Laboratory data

Q: What unit-cell volume has been measured for C5H5N2 (P-1, 24 atoms per cell, 298 K, diffraction)?
A: 231.7 Å³, or 9.65 Å³ per atom.

Q: What unit-cell volume has been measured for MnS (wurtzite, P63mc, 4 atoms per cell)?
A: 88.59 Å³, or 22.15 Å³ per atom.

Task: give the experimental result for Si3N4 (α, P31c, 28 atoms per cell, X-ray diffraction).
Answer: unit-cell volume 292.5 Å³, or 10.44 Å³ per atom

Q: What unit-cell volume has been measured for KNiF3 (E2_1 (perovskite type), Pm-3m, 5 atoms per cell)?
A: 64.63 Å³, or 12.93 Å³ per atom.

Q: What unit-cell volume has been measured for Sr2SnS4 (Ama2, Z = 4, diffraction)?
A: 745.1 Å³, or 26.61 Å³ per atom.

Task: give the experimental result for HgI2 (I41/amd, Z = 16, diffraction).
Answer: unit-cell volume 1905 Å³, or 39.68 Å³ per atom

Task: give the experimental result for Cs2NaTmCl6 (Fm-3m, Z = 4, X-ray powder diffraction).
Answer: unit-cell volume 1220 Å³, or 30.51 Å³ per atom

Q: What unit-cell volume has been measured for BaTiO3 (tetragonal perovskite, P4mm, 5 atoms per cell, XRD)?
A: 64.33 Å³, or 12.87 Å³ per atom.